Simulation summary

GGA-PBEsol predicts that TaVAl [Imma] has a formation energy of -0.2 eV per atom.
HSE gives Li5GaGe2O8 [Cc] a formation energy of -2.1 eV per atom.
HSE gives GaGe6As [I-42m] a formation energy of 0.0 eV per atom.
revPBE predicts that Na6Si3OS8 [P21/c] has a formation energy of -1.2 eV per atom.
r²SCAN gives Cu8TeS5 [F-43m] a formation energy of -0.2 eV per atom.
r²SCAN gives Pt5AlP [P4/mmm] a formation energy of -0.7 eV per atom.
vdW-DF-cx predicts that monazite cerium phosphate has a formation energy of -3.0 eV per atom. Measurements on CePO4 (P21/c) find a formation enthalpy of -1978 kJ/mol (monazite, 298 K).
r²SCAN gives the Sc-Pd-Pt-Zn compound Sc4PdPt2Zn [R-3m] a formation energy of -1.0 eV per atom.
GGA-PBE gives IrGe [Pnma] a formation energy of -0.3 eV per atom. When it is measured, the formation enthalpy is -66.21 kJ/mol (direct synthesis calorimetry).
r²SCAN+U+rVV10 predicts that CoWO7Se [Pmn2_1] has a formation energy of -1.4 eV per atom.
r²SCAN predicts that sodium trithiophosphate (Na3POS3) [Cmc2_1] has a formation energy of -1.4 eV per atom.
r²SCAN predicts that Ag2Zn6Al [C2/c] has a formation energy of 0.0 eV per atom.